DFT results

DFT (r2SCAN) predicts that the lithium silver zinc fluoride LiAgZnF<sub>6</sub> [P4<sub>2</sub>nm] has an energy of formation of -2.09 eV/atom.

DFT (r2SCAN) gives the Ca-Ni-Rh-Ga compound CaNi<sub>2</sub>RhGa<sub>4</sub> [R-3m] a resistivity times mean free path along worst axis of 38.5 ×10⁻¹⁶ Ω m².

r²SCAN with HSE06 band edges predicts that La on Ca's site in CaHfTi2O7 [P-1] (site 2i at 0.25 0.5 0.5, in the growth that favours it most) (remark: further charges may be stable) has a formation energy with Fermi level in mid gap of -1.45 eV.

DFT (LDA) predicts that 2H-SnS2 [P-3m1] (+1.5% shear strain between [0001] and [11-20]) (remark: doubtful: it relaxed to a cell whose proportions differ from the given one's by over 8%) has a lowest optical phonon at the zone centre (negative if imaginary) of 205.4 cm⁻¹.

DFT (r2SCAN) gives the Sc-Ni-Zn compound Sc<sub>2</sub>Ni<sub>3</sub>Zn<sub>2</sub> [R-3m] a plasma frequency of 4.11 eV, a rms Fermi velocity of 4.45 ×10⁵ m/s, a resistivity times mean free path of 13.5 ×10⁻¹⁶ Ω m², a lowest plasma frequency of 3.76 eV, a highest plasma frequency of 4.74 eV and a resistivity times mean free path along best axis of 10.1 ×10⁻¹⁶ Ω m².

DFT (r2SCAN) gives the rubidium potassium copper fluoride Rb<sub>2</sub>KCuF<sub>6</sub> [I4/m] a field gradient Vzz (Rb) of -0.63 ×10²¹ V/m², a field gradient's asymmetry (Rb) of 0.00, a quadrupole coupling size (Rb) of 2.04 MHz, a highest NQR line (Rb) of 1.02 MHz, a field gradient Vzz (K) of 0.066 ×10²¹ V/m² and a field gradient's asymmetry (K) of 0.11.

r²SCAN+rVV10 predicts that LaMg3As3 [R-3] (at 300 K) has a frequency below which heat is carried (50%) of 45 cm-1 and a frequency below which heat is carried (90%) of 93 cm-1.

r²SCAN+U shifted to the HSE06 gap gives the copper nickel tantalum oxide Cu<sub>2</sub>NiTaO<sub>6</sub> [P1] a refractive index at 589 nm (nearly perpendicular to the ac plane) of 2.24, a refractive index at 589 nm (at 24° from c) of 3.17 and a refractive index at 589 nm (at 23° from a) of 3.18.

hybrid DFT (HSE06) gives the Sc-Zn-Ni-In compound ScZnNiIn [F-43m] a volume of 16.4 Å³/atom.

DFT (r2SCAN) gives CeCu2Si2 [I4/mmm] a shear modulus of 77.6 GPa, a Young's modulus of 190 GPa, a Poisson ratio of 0.22, a density of 6.55 g/cm³, a hydrostatic bulk modulus of 113 GPa and a universal anisotropy index of 0.14. Experimentally, CeCu2Si2 (I4/mmm) has a bulk modulus of 125 GPa.

DFT-PBEsol gives distrontium iridium tetroxide [P2/m] a density of states within about 0.2 eV of the Fermi level of 0.498 states/eV per atom, a spin polarisation near the Fermi level of -72.69 %, a shear modulus (Hill average) of 43.94 GPa, a Young's modulus (Hill average) of 112.8 GPa, a largest spin moment on one atom of 0.440 μB and a Poisson's ratio (Hill average) of 0.284. As measured, Sr2IrO4 (tetragonal layered perovskite, I41/acd) has an ordered moment of 0.208 μB (single crystal, for Ir, 4 K, single-crystal neutron diffraction).

r²SCAN with HSE06 band edges predicts that a zinc vacancy in ordered Cd<sub>0.25</sub>Zn<sub>0.75</sub>Se [P-43m] has a unpaired electrons (charge +2) of 0.00, a unpaired electrons (charge -1) of 1 and a unpaired electrons (charge -2) of 0.00.

DD-RSH-CAM gives a substitutional promethium impurity at the silver site in BaAgSF [P4/nmm] (remark: further charges may be stable; 4f levels left out) a transition level above valence band (+2/+1) of 2.86 eV, a transition level below conduction band (+2/+1) of 0.50 eV, a transition level above valence band (+1/0) of 2.92 eV and a transition level below conduction band (+1/0) of 0.43 eV.

r²SCAN+SOC predicts that electrons in AuP [Imma] (remark: The undoped crystal's own electrons and holes change the coefficient by 10 μV/K or more up to 10¹⁸ per cm³ at 900 K, and the second set's often at heavier doping and lower temperature too. Those values hang on the gap, and on giving electrons and holes the same relaxation time. r2SCAN usually makes a gap too narrow. HSE06 gives these bands a gap of 1.19 eV) has a Seebeck coefficient at 300 K (doping 1e+18 per cm³) of -369 μV/K, a Seebeck coefficient at 300 K (doping 1e+19 per cm³) of -183 μV/K and a Seebeck coefficient at 300 K (doping 1e+20 per cm³) of -57 μV/K.

DFT (r2SCAN) predicts that ordered Mg<sub>0.75</sub>Zn<sub>0.25</sub>O [Cm] has a band gap's slope at 300 K (by vibrations at a fixed lattice) of -0.56 meV/K, a band gap's zero point shift (by vibrations at a fixed lattice) of -427 meV and a band gap's shift at 300 K (by vibrations at a fixed lattice) of -523 meV.

r²SCAN shifted to the HSE06 gap gives NaNpF6 [Fm-3m] an onset of direct absorption at 10 per μm of 6.58 eV, a direct absorption at 589 nm of 0.00 per μm and an efficiency of an ideal solar cell 0.5 μm thick by direct absorption of 0.1 %.

PET-OMat-S (machine-learned potential) predicts that the Ru-Al compound Ru<sub>7</sub>Al [Fm-3m] (remark: without LO-TO splitting) has a top optical phonon of 307 cm-1.

DFT (r2SCAN) gives the V-Fe compound V<sub>15</sub>Fe [Cmmm] (at 4 GPa) a longest distance from V to its first shell of neighbours of 2.989 Å and a change in volume of -1.907 %.

DFT (r2SCAN) gives B impurity on a mixed (Ge,Si) site at the interface between C49-TiSi<sub>2</sub>(010) and Si<sub>0.5</sub>Ge<sub>0.5</sub>(001) (1.62×10¹⁴ per cm²) (remark: another sort of site lies lower; the Fermi level reaches a band edge; an idealized interface; this method failed its lab check) an electron barrier of 0.71 eV and a hole barrier of -0.12 eV.

CCSD(T) embedded in RPA+ predicts that Al migration by the interstitial mechanism in Si3N4 (β-phase, charge +1) (remark: this method missed its lab check) has a migration barrier (along [0 0 1]) of 0.45 eV.

r²SCAN+U and PBEsol+U predicts that the indium vanadium oxide In<sub>3</sub>VO<sub>6</sub> [R-3] has an electronic permittivity of 5.30, an ionic permittivity of 7.10, a refractive index of 2.30, a birefringence of 0.062, a reflectance below the gap of 0.156 and an electronic polarisability of 17.4 Å³ per formula unit.

r²SCAN+rVV10 gives a nickel(111) coating on Sr-terminated strontium stannate (010) (orthorhombic perovskite type) a spacing of 2.41 Å.

r²SCAN+rVV10 shifted to the HSE06 gap gives tartaric acid [P-1] a refractive index at 589 nm (at 38° from a) of 1.54, a refractive index at 589 nm (at 41° from c) of 1.66 and a refractive index at 589 nm (at 43° from b) of 1.67.

HSE06+SOC predicts that electron carriers in chalcopyrite beryllium silicon nitride has a highest power factor over relaxation time (with a coefficient of at least 100 microvolt per K, 300 K) of 6.5 ×10¹⁰ W/(m K² s).

DFT (r2SCAN) predicts that BaPt(AsO4)2 [P-3] has a mean Bader charge (Ba) of 1.70 e, a mean Bader charge (Pt) of 1.77 e, a mean Bader charge (As) of 2.78 e and a mean Bader charge (O) of -1.13 e.

DFT (r2SCAN) predicts that Sc<sub>6</sub>SnAs<sub>2</sub>Te<sub>3</sub> [C2/m] has an electrons per atom (filled shells, Sc 3d) of 1.8, a band centre from the Fermi level (filled shells, Sc 3d) of -2.72 eV, an electrons per atom (filled shells, Sn 5s) of 1.4, a band centre from the Fermi level (filled shells, Sn 5s) of -7.66 eV, an electrons per atom (filled shells, Sn 5p) of 3.4 and a band centre from the Fermi level (filled shells, Sn 5p) of -2.01 eV.

DFT (r2SCAN) gives LaMgNi2P2 [P-3m1] a nearest neighbours (Ni–P) of 2.31 Å, a nearest neighbours (Mg–Ni) of 2.59 Å and a nearest neighbours (La–P) of 3.05 Å.

DFT (r2SCAN) gives the manganese indium antimonide Mn<sub>3</sub>InSb<sub>5</sub> [P6/mmm] a volume of 24.5 Å³/atom.

r²SCAN+rVV10 with HSE06 band edges gives a cesium antisite on the praseodymium site in cesium praseodymium sulfide CsPrS<sub>2</sub> [R-3m] (in the growth that favours it most) (remark: further charges may be stable) a formation energy with Fermi level at valence band top (charge -1) of 3.64 eV and a formation energy with Fermi level at valence band top (charge -2) of 4.74 eV.

DFT (r2SCAN) predicts that the La-Cu-Ag compound La<sub>2</sub>CuAg [Pmn2<sub>1</sub>] has a states at the Fermi level of 0.51 per eV per atom.

DFT (r2SCAN) gives InVO4 [Cmcm] (+0.8% uniaxial strain along [100]) (remark: without LO-TO splitting) a top optical phonon of 943 cm-1. In experiments on unstrained InVO4 (Cmcm), the highest zone-centre phonon is 918 cm⁻¹ (Raman).

MACE-MPA-0 (machine-learned potential) gives the rubidium potassium thallium chloride Rb<sub>2</sub>KTlCl<sub>4</sub> [P2/m] a lowest optical phonon at the zone centre (negative if imaginary) of 26.71 cm⁻¹.